First-principles data

Li3Cr2PuS6 (C2/m) by HSE06 => computed energy band gap 1.60 eV
Na3PoS2 (Ibam) by r²SCAN+rVV10 => computed energy band gap 0.00 eV
ZnSc2S4 thiospinel by r²SCANh => computed energy band gap 1.56 eV [lab value: band gap = 2.07 eV (powder, diffuse reflectance)]
CaIr2Zn4 (I4/mmm), (101) surface, 8.2 Å film by PBEsol => computed energy band gap 0.00 eV
SnTe (Pm-3m) by HSE06 => computed energy band gap 0.00 eV [lab value: SnTe (rock salt, Fm-3m): band gap = 0.18 eV]
Ca3Si2As4 (C2/c) by HSE06 => computed energy band gap 1.43 eV
VTaCSe2 (P3m1), -0.75% biaxial strain in the (11-20) plane by vdW-DF-C09 => computed energy band gap 0.00 eV
ordered In0.75Ga0.25P (P-43m) by an optimally tuned hybrid with spin-orbit coupling => computed energy band gap 1.54 eV [lab value: In0.75Ga0.25P (P63mc): band gap = 1.6 eV (nanostructure, 10 K, photoluminescence assigned to band-to-band emission)]